Calculated properties

According to r2SCAN+U, cubic FeBiBa<sub>2</sub>O<sub>6</sub> (space group Fm-3m, cubic) has a density of 7.47 g/cm³.

At the r2SCAN level, the (100) face of tetragonal Rh<sub>5</sub>ScY<sub>4</sub> (space group P4/mmm, tetragonal) (terminated by 4 Rh (out of 5 Rh), with Y<sub>4</sub>Sc beneath) shows a work function of 3.86 eV.

According to r2SCAN+rVV10, C12H8Cl2N4Ni (space group P21/c) has an other spins edge below the valence band top of 0.37 eV and an other spins edge above the conduction band bottom of 0.01 eV.

According to r2SCAN+rVV10, I-42d CuInSe2(110) on I-42d CuGaTe2(110) (remark: this method missed its lab check) has a conduction offset (film less substrate) of -0.91 eV.

At the r2SCAN level, tetragonal BeLiAsO<sub>4</sub> (space group I-4, tetragonal) shows a quadrupole coupling size (Be) of 0.068 MHz, a highest NQR line (Be) of 0.034 MHz, a field gradient Vzz (As) of 1.58 ×10²¹ V/m², a field gradient's asymmetry (As) of 0.00, a quadrupole coupling size (As) of 11.8 MHz and a highest NQR line (As) of 5.92 MHz.

At the PBEsol level, hexagonal SnNi<sub>3</sub> shows a phonon-limited resistivity at 300 K of 10.8 μΩ cm. Measurements on it find a resistivity of 6.5 μΩ cm (single crystal, 300 K, resistivity with current along c).

At the r2SCAN+U level, triclinic NiV<sub>3</sub>P<sub>6</sub>O<sub>24</sub> (space group P1, triclinic) shows an electrons per atom (filled shells, O 2p) of 4.9 and a band centre from the valence band top (filled shells, O 2p) of -3.36 eV.

At the rVV10 level, MgSnO2 (space group I4mm) (+1% biaxial strain in the (100) plane) shows an energy relative to the unstrained cell of 0.513 meV/atom and a mean in-plane stress, positive in tension of 0.465 GPa.